Computed values

| compound | symmetry | system | method | remark | result | experiment |
|---|---|---|---|---|---|---|
| triclinic Mo₂O₂I₇Cl | P1 | - | PBEsol+DMFT | - | Sommerfeld coefficient 9.50 mJ/(mol K²) | - |
| cubic Pr-Sn compound Pr₃Sn | Pm3̄m | - | DFT-r2SCAN | 4f levels left out | E_above_hull 26 meV atom⁻¹; D(EF) 1.24 per eV per atom; bare linear specific-heat coefficient γb 11.64 mJ/(mol K²); mass density 7.23 g cm⁻³; formation energy E_f calculated with spin–orbit coupling (SOC) -0.513 eV per atom | - |
| monoclinic Be₃CdTe₄ (beryllium cadmium telluride) | Cm | - | DFT-PBEsol | - | ⟨ε∞⟩ 7.846; directionally averaged linear coefficient of thermal expansion (CTE) at room temperature 7.021 ppm/°C; heat-capacity-weighted average of the mode Grüneisen parameters at room temperature 0.770; Cp at room temperature 176.08 J/(mol K); entropy S at T = 298.15 K 257.84 J/(mol K); directionally averaged long-wavelength refractive index 2.801 | - |
| (101̄0) layered LiMoO₂ surface | R3̄m | slab thickness = 5.6 Å | PBEsol+DMFT | - | Sommerfeld coefficient 4.324 mJ/(mol K²) | - |
| hexagonal Cr₅Ge₃C | P6₃/mcm | under uniaxial strain of -1.2% in the [0001] direction | PBEsol+DMFT | - | Sommerfeld coefficient 46.998 mJ/(mol K²) | - |
| SmRu2Ge2 | I4/mmm | - | DFT-r2SCAN | - | E_above_hull 0.0 meV atom⁻¹; D(EF) 0.43 per eV per atom; bare linear specific-heat coefficient γb 5.00 mJ/(mol K²); mass density 9.20 g cm⁻³ | - |
| cubic Ti₆PdGe (titanium palladium germanide) | Pm3̄ | - | DFT-r2SCAN | - | E_above_hull 21 meV atom⁻¹; cohesive energy per atom 4.91 eV per atom; D(EF) 1.07 per eV per atom; bare linear specific-heat coefficient γb 20.24 mJ/(mol K²); mass density 6.05 g cm⁻³ | - |
| monoclinic La-Y-Au compound La₂Y₃Au₂ | C2/m | - | DFT-r2SCAN | - | E_above_hull 35 meV atom⁻¹; cohesive energy per atom 4.42 eV per atom; D(EF) 0.93 per eV per atom; bare linear specific-heat coefficient γb 15.33 mJ/(mol K²); mass density 7.47 g cm⁻³; formation energy E_f calculated with spin–orbit coupling (SOC) -0.583 eV per atom | - |
| RbCrCl3 | C2/c | - | r²SCAN+U+rVV10 | - | lattice vibrational entropy at 50 K 33.0 J/(mol K); lattice vibrational entropy at 100 K 81.0 J/(mol K); lattice vibrational entropy at 200 K 150.5 J/(mol K); lattice vibrational entropy at 298 K 196.5 J/(mol K); lattice vibrational entropy at 600 K 281.5 J/(mol K); lattice vibrational entropy at 1000 K 344.5 J/(mol K) | - |
| orthorhombic CaLaAuTe₃ (calcium lanthanum gold telluride) | Cmcm | - | r²SCAN+rVV10 | - | lattice vibrational entropy at 50 K 61.2 J/(mol K); lattice vibrational entropy at 100 K 135.0 J/(mol K); lattice vibrational entropy at 200 K 229.2 J/(mol K); lattice vibrational entropy at 298 K 287.4 J/(mol K); lattice vibrational entropy at 600 K 390.6 J/(mol K); lattice vibrational entropy at 1000 K 466.8 J/(mol K) | - |
| orthorhombic Sc-Cu compound ScCu | Pnma | - | DFT-r2SCAN | - | E_above_hull 26 meV atom⁻¹; cohesive energy per atom 4.21 eV per atom; D(EF) 0.76 per eV per atom; bare linear specific-heat coefficient γb 3.56 mJ/(mol K²); mass density 5.11 g cm⁻³ | - |
| hexagonal Ta₂RuN₃ (tantalum ruthenium nitride) | P6̄2m | - | PBEsol+DMFT | - | Sommerfeld coefficient 7.962 mJ/(mol K²) | - |
| tetragonal zircon BiVO₄ | - | element: Bi | r²SCAN, harmonic | - | first phonon band gap edge ratio from r2SCAN (upper/lower, 1 when there is no gap) 1.61; ZPVE (r²SCAN) 63.5 meV atom⁻¹; DFT (r2SCAN) vibrational entropy at T = 298 K 147.6 J/(mol K); bismuth phonon band centre ωav (r2SCAN) 83 cm-1; mean force constant of Bi (r2SCAN) 132 N/m; single-axis r.m.s. atomic displacement √⟨u²⟩ of Bi at T = 0 K (r2SCAN meta-GGA) 0.0352 Å | - |
| rhombohedral La-Rh-Pd-Ga compound LaRh₂PdGa₄ | R3̄m | - | DFT-r2SCAN | - | E_above_hull 80 meV atom⁻¹; cohesive energy per atom 4.51 eV per atom; D(EF) 0.43 per eV per atom; bare linear specific-heat coefficient γb 8.16 mJ/(mol K²); mass density 8.62 g cm⁻³ | - |
| monoclinic Ag₂CdSnSe₂S₂ | C2 | - | r²SCAN+rVV10 | - | isochoric heat capacity CV at T = 50 K 85.6 J/(mol K); isochoric heat capacity CV at T = 100 K 136.8 J/(mol K); isochoric heat capacity CV at T = 200 K 176.8 J/(mol K); isochoric heat capacity CV at T = 298 K 188.8 J/(mol K); isochoric heat capacity CV at T = 600 K 196.8 J/(mol K); isochoric heat capacity CV at T = 1000 K 198.4 J/(mol K) | - |
| Mn3P | I-4 | - | PBEsol+DMFT | - | Sommerfeld coefficient 26.888 mJ/(mol K²) | Sommerfeld coefficient = 104 mJ/(mol K²) |
| monoclinic Re-Cr compound ReCr₅ | P2/m | - | PBEsol+DMFT | - | Sommerfeld coefficient 17.112 mJ/(mol K²) | - |
| tetragonal Sr₂LaInO (strontium lanthanum indium oxide) | P4/mmm | - | r²SCAN+rVV10 | - | E_above_hull 3 meV atom⁻¹; cohesive energy per atom 4.26 eV per atom; D(EF) 0.15 per eV per atom; bare linear specific-heat coefficient γb 1.75 mJ/(mol K²); mass density 5.48 g cm⁻³ | - |
| orthorhombic Sm-Cu-In compound SmCuIn₂ | Cmcm | - | r²SCAN, quasi-harmonic to first order, at constant pressure, with the electrons' part, if any | - | heat capacity at constant pressure at room temperature (r2SCAN) 101.2 J/(mol K) | - |
| tetragonal La₂Pd₄SbAs₃ | P4̄m2 | - | DFT-r2SCAN | - | E_above_hull 47 meV atom⁻¹; cohesive energy per atom 4.51 eV per atom; D(EF) 0.45 per eV per atom; bare linear specific-heat coefficient γb 10.6 mJ/(mol K²); mass density 8.49 g cm⁻³; formation energy E_f calculated with spin–orbit coupling (SOC) -0.962 eV per atom | - |
| FeCu3 | P-6m2 | - | DFT-r2SCAN | - | E_above_hull 95 meV atom⁻¹; cohesive energy per atom 3.99 eV per atom; D(EF) 0.42 per eV per atom; bare linear specific-heat coefficient γb 3.96 mJ/(mol K²); mass density 8.79 g cm⁻³ | - |
| Ti2PdN | R3m | - | PBEsol+DMFT | - | Sommerfeld coefficient 9.412 mJ/(mol K²) | - |
| B1 VC | - | - | DFT-r2SCAN | - | E_above_hull 72 meV atom⁻¹; cohesive energy per atom 6.68 eV per atom; D(EF) 0.54 per eV per atom; bare linear specific-heat coefficient γb 2.52 mJ/(mol K²); mass density 5.87 g cm⁻³ | cohesive energy = 6.865 eV per atom (NaCl-type), Sommerfeld coefficient = 3.14 mJ/(mol K²) (nearly stoichiometric composition), density = 5.77 g/cm³ (face-centred cubic) |
| MgNiPtIn | F-43m | - | DFT-r2SCAN | - | E_above_hull 98 meV atom⁻¹; cohesive energy per atom 4.08 eV per atom; D(EF) 0.48 per eV per atom; bare linear specific-heat coefficient γb 4.56 mJ/(mol K²); mass density 10.44 g cm⁻³; formation energy E_f calculated with spin–orbit coupling (SOC) -0.452 eV per atom | - |
| triclinic SrWF₆ (strontium tungsten fluoride) | P1̄ | - | r²SCAN+U | - | lattice vibrational entropy at 50 K 26.4 J/(mol K); lattice vibrational entropy at 100 K 75.2 J/(mol K); lattice vibrational entropy at 200 K 160.0 J/(mol K); lattice vibrational entropy at 298 K 223.2 J/(mol K); lattice vibrational entropy at 600 K 350.4 J/(mol K); lattice vibrational entropy at 1000 K 449.6 J/(mol K) | - |
| trigonal K₂Mg₂Si₂O₇ | P3̄1m | - | DFT-r2SCAN | - | isochoric heat capacity CV at T = 50 K 21 J/(mol K); isochoric heat capacity CV at T = 100 K 83 J/(mol K); isochoric heat capacity CV at T = 200 K 178 J/(mol K); isochoric heat capacity CV at T = 298 K 230 J/(mol K); isochoric heat capacity CV at T = 600 K 291 J/(mol K); isochoric heat capacity CV at T = 1000 K 311 J/(mol K) | - |
| orthorhombic La₄ZnGaO (lanthanum zinc gallium oxide) | Cmcm | - | DFT-r2SCAN | - | E_above_hull 73 meV atom⁻¹; cohesive energy per atom 4.38 eV per atom; D(EF) 0.73 per eV per atom; bare linear specific-heat coefficient γb 12.11 mJ/(mol K²); mass density 6.17 g cm⁻³ | - |
| Mn2Rh9Pd | P4/mmm | - | DFT-r2SCAN | - | E_above_hull 66 meV atom⁻¹; cohesive energy per atom 5.08 eV per atom; D(EF) 1.20 per eV per atom; bare linear specific-heat coefficient γb 33.8 mJ/(mol K²); mass density 11.44 g cm⁻³ | - |
| orthorhombic La₂Rh₂PdSi₃ (lanthanum rhodium palladium silicide) | Amm2 | - | DFT-r2SCAN | - | E_above_hull 0.0 meV atom⁻¹; cohesive energy per atom 5.70 eV per atom; D(EF) 0.43 per eV per atom; bare linear specific-heat coefficient γb 8.00 mJ/(mol K²); mass density 7.32 g cm⁻³ | - |
| tetragonal Y-Ru-Cu compound Y₄RuCu₃ | P4/mmm | - | PBEsol+DMFT | - | Sommerfeld coefficient 13.032 mJ/(mol K²) | - |
| trigonal Sr₃Mn₂TiO₉ (strontium manganese titanium oxide) | P3̄m1 | - | r²SCAN+U | - | lattice vibrational entropy at 50 K 14 J/(mol K); lattice vibrational entropy at 100 K 66 J/(mol K); lattice vibrational entropy at 200 K 189 J/(mol K); lattice vibrational entropy at 298 K 297 J/(mol K); lattice vibrational entropy at 600 K 525 J/(mol K); lattice vibrational entropy at 1000 K 708 J/(mol K) | - |
| orthorhombic Sr₂Rh₅Si₄ (strontium rhodium silicide) | Fmmm | - | DFT-r2SCAN | - | E_above_hull 49 meV atom⁻¹; cohesive energy per atom 5.42 eV per atom; D(EF) 0.47 per eV per atom; bare linear specific-heat coefficient γb 12.2 mJ/(mol K²); mass density 6.79 g cm⁻³ | - |